First-principles data

Calculations on HfPtSi (space group Pnma) with GGA-PBEsol yield a shear modulus (VRH average) of 111.2 GPa, a Young's modulus (Voigt–Reuss–Hill average) of 283.4 GPa, a Poisson's ratio (Hill) of 0.275, a longitudinal sound velocity v_l (polycrystalline) of 5.035 km/s, a S-wave velocity of the polycrystalline material of 2.806 km/s and a Debye characteristic temperature from elastic data of 371.1 K. With MACE-MPA-0 (machine-learned potential), we obtain for cubic Ag3OI (space group #221) a shear modulus (VRH average) of 10.26 GPa, a Young's modulus (Voigt–Reuss–Hill average) of 29.30 GPa, a C11 of 83.47 GPa, a C12 of 60.59 GPa, a C44 of 9.54 GPa and a Poisson's ratio (Hill) of 0.428. Calculations on BeZnS2 (space group P3m1) (+3% biaxial strain in the (0001) plane) with GGA-PBEsol yield a shear modulus (VRH average) of 41.61 GPa, a Young's modulus (Voigt–Reuss–Hill average) of 104.7 GPa, a C11 of 120.8 GPa, a C12 of 43.58 GPa and a C13 of 38.03 GPa. Calculations on tetragonal indium gallium arsenide (InGa2As3) (space group #119) with PET-OMAD-S (machine-learned potential) yield a shear modulus (VRH average) of 30.34 GPa, a Young's modulus (Voigt–Reuss–Hill average) of 77.83 GPa, a C11 of 106.8 GPa, a C12 of 24.98 GPa, a C13 of 46.44 GPa and a C33 of 87.40 GPa. Experiment gives unstrained SiC (alpha, P63mc) a shear modulus of 186 GPa (293 K). Experiment gives unstrained SiC (phase not stated) a Poisson's ratio of 0.17 (single crystal). Experiment gives unstrained SiC (α (mainly 6H), P63mc) a Young's modulus of 410 GPa (ceramic, 99.3% dense, sintered with 3700 ppm B, minor graphite). With GGA-PBEsol, we obtain for 2H-SiC (space group #186) (-1% biaxial strain in the (10-10) plane) a shear modulus (VRH average) of 187.6 GPa, a Young's modulus (Voigt–Reuss–Hill average) of 445.1 GPa, an elastic strain energy of 3.749 meV atom⁻¹, an average in-plane stress (tensile positive) of -5.713 GPa and a Poisson's ratio (Hill) of 0.186. Calculations on tetragonal intermetallic TiIrAl2 (space group #119) with SevenNet-0 (machine-learned potential) yield a shear modulus (VRH average) of 14.72 GPa, a Young's modulus (Voigt–Reuss–Hill average) of 42.93 GPa, a C11 of 193.1 GPa, a C12 of 186.6 GPa, a C13 of 150.4 GPa and a C33 of 189.9 GPa. With GGA-PBEsol, we obtain for trigonal aluminum indium fluoride (Al2InF9) (space group #164) a shear modulus (VRH average) of 55.09 GPa, a Young's modulus (Voigt–Reuss–Hill average) of 142.5 GPa, a highest zone-center phonon frequency of the computed cell of 730.7 1/cm, a Poisson's ratio (Hill) of 0.293, a longitudinal sound velocity v_l (polycrystalline) of 7.380 km/s and a S-wave velocity of the polycrystalline material of 3.990 km/s. With GGA-PBEsol, we obtain for B3 MgS a shear modulus (VRH average) of 18.20 GPa, a Young's modulus (Voigt–Reuss–Hill average) of 49.42 GPa, a C11 of 70.76 GPa, a C12 of 51.51 GPa and a C44 of 27.85 GPa. With PET-OMAD-S (machine-learned potential), we obtain for cubic Ga3BP4 (space group #215) a shear modulus (VRH average) of 52.92 GPa, a Young's modulus (Voigt–Reuss–Hill average) of 134.2 GPa, a highest zone-center phonon frequency of the computed cell of 580.2 1/cm, a mixing enthalpy with respect to F-43m BP and F-43m GaP of 123.0 meV atom⁻¹, a Poisson's ratio (Hill) of 0.268 and an estimated Vickers hardness (empirical correlation) of 7.991 GPa. Calculations on rhombohedral KO3Br (space group #160) with GGA-PBEsol yield a shear modulus (VRH average) of 14.60 GPa, a Young's modulus (Voigt–Reuss–Hill average) of 35.66 GPa, a C11 of 48.69 GPa, a C12 of 14.62 GPa and a C13 of 13.36 GPa. Calculations on tetragonal indium gallium antimonide (In2GaSb3) (space group #119) with MACE-MPA-0 (machine-learned potential) yield a shear modulus (VRH average) of 19.83 GPa, a Young's modulus (Voigt–Reuss–Hill average) of 51.67 GPa, a C11 of 76.18 GPa, a C12 of 17.97 GPa, a C13 of 36.16 GPa and a C33 of 60.38 GPa. Calculations on cubic lithium copper antimonide (Li2CuSb) (space group #216) with DFT-LDA yield a shear modulus (VRH average) of 44.07 GPa, a Young's modulus (Voigt–Reuss–Hill average) of 108.4 GPa, a C11 of 93.89 GPa, a C12 of 53.20 GPa and a C44 of 73.44 GPa. With PET-OMat-S (machine-learned potential), we obtain for hexagonal tin germanide (SnGe) (space group #194) a shear modulus (VRH average) of 11.23 GPa, a Young's modulus (Voigt–Reuss–Hill average) of 31.10 GPa, an energy relative to the P3m1 phase of 118.4 meV atom⁻¹, a Poisson's ratio (Hill) of 0.385, a longitudinal sound velocity v_l (polycrystalline) of 3.097 km/s and a S-wave velocity of the polycrystalline material of 1.339 km/s. Calculations on B2NP (space group P-4m2) with GGA-PBEsol yield a shear modulus (VRH average) of 214.5 GPa, a Young's modulus (Voigt–Reuss–Hill average) of 491.6 GPa, a C11 of 515.6 GPa, a C12 of 39.74 GPa and a C13 of 118.2 GPa. Calculations on trigonal tantalum niobium nitride (TaNbN2) (space group #150) with MACE-MPA-0 (machine-learned potential) yield a shear modulus (VRH average) of 96.57 GPa, a Young's modulus (Voigt–Reuss–Hill average) of 265.6 GPa, a highest zone-center phonon frequency of the computed cell of 541.0 1/cm and a mixing enthalpy with respect to P-62m TaN and P-62m NbN of -6.464 meV atom⁻¹. Calculations on tetragonal KBrF4 (space group #140) with PET-OMAD-S (machine-learned potential) yield a shear modulus (VRH average) of 9.61 GPa, a Young's modulus (Voigt–Reuss–Hill average) of 24.84 GPa, a C11 of 28.51 GPa, a C12 of 18.40 GPa, a C13 of 12.56 GPa and a C33 of 36.03 GPa. With PET-OMAD-S (machine-learned potential), we obtain for trigonal intermetallic Pt2Ga3 (space group #164) a shear modulus (VRH average) of 44.41 GPa, a Young's modulus (Voigt–Reuss–Hill average) of 120.4 GPa, a C11 of 187.1 GPa, a C12 of 102.1 GPa, a C13 of 111.8 GPa and a C33 of 233.2 GPa. In experiments on PbTe (Fm-3m), the shear modulus is 21.1 GPa (300 K, from measured sound speeds, ultrasonic pulse-echo), the Young's modulus is 56.9 GPa, the C11 is 107.2 GPa (altaite, 298 K), the C12 is 7.7 GPa (altaite, 298 K) and the C44 is 13.2 GPa (single crystal). With GGA-PBEsol, we obtain for B1 PbTe a shear modulus (VRH average) of 27.12 GPa, a Young's modulus (Voigt–Reuss–Hill average) of 67.77 GPa, a C11 of 125.6 GPa, a C12 of 4.73 GPa, a C44 of 14.79 GPa and a highest zone-center phonon frequency of the computed cell of 81.36 1/cm. Calculations on orthorhombic intermetallic Mo2CoNi (space group #47) with SevenNet-0 (machine-learned potential) yield a shear modulus (VRH average) of 35.77 GPa, a Young's modulus (Voigt–Reuss–Hill average) of 102.7 GPa, a Poisson's ratio (Hill) of 0.435, a longitudinal sound velocity v_l (polycrystalline) of 5.652 km/s, a S-wave velocity of the polycrystalline material of 1.913 km/s and a Debye characteristic temperature from elastic data of 274.5 K. With EAM (force field), we obtain for rhombohedral intermetallic Ti3Ta3Al2 (space group #155) a shear modulus (VRH average) of 28.69 GPa, a Young's modulus (Voigt–Reuss–Hill average) of 79.87 GPa, a C11 of 155.8 GPa, a C12 of 89.17 GPa, a C13 of 119.3 GPa and a C33 of 146.1 GPa. Measurements on LaSn3 (Pm-3m) find a Young's modulus of 64 GPa (nanoindentation), a C11 of 70.5 GPa (295 K, inelastic neutron scattering), a C12 of 42 GPa (295 K, inelastic neutron scattering) and a C44 of 33.5 GPa (295 K, inelastic neutron scattering). With GGA-PBEsol, we obtain for L12 LaSn3 a shear modulus (VRH average) of 32.12 GPa, a Young's modulus (Voigt–Reuss–Hill average) of 82.27 GPa, a C11 of 91.72 GPa, a C12 of 47.80 GPa, a C44 of 41.46 GPa and a highest zone-center phonon frequency of the computed cell of 146.5 1/cm. Experimentally, CoAl (Pm-3m) has a Young's modulus of 294 GPa (B2). Calculations on B2 CoAl (space group Pm-3m) with PET-OMAD-S (machine-learned potential) yield a shear modulus (VRH average) of 114.3 GPa, a Young's modulus (Voigt–Reuss–Hill average) of 283.0 GPa, a C11 of 287.0 GPa, a C12 of 126.5 GPa, a C44 of 144.9 GPa and a highest zone-center phonon frequency of the computed cell of 391.4 1/cm. Calculations on AlB2-type YB2 (space group #191) with r2SCAN meta-GGA (remark: doubtful) yield a shear modulus (VRH average) of 157.4 GPa, a Poisson's ratio (Hill) of 0.142, a longitudinal sound velocity v_l (polycrystalline) of 8.652 km/s, a S-wave velocity of the polycrystalline material of 5.590 km/s and a Debye characteristic temperature from elastic data of 794.6 K. Calculations on YBr3 (space group Pm-3m) with PET-OMat-S (machine-learned potential) yield a shear modulus (VRH average) of 13.92 GPa, a Young's modulus (Voigt–Reuss–Hill average) of 35.99 GPa, a C11 of 74.77 GPa, a C12 of 6.11 GPa and a C44 of 6.80 GPa.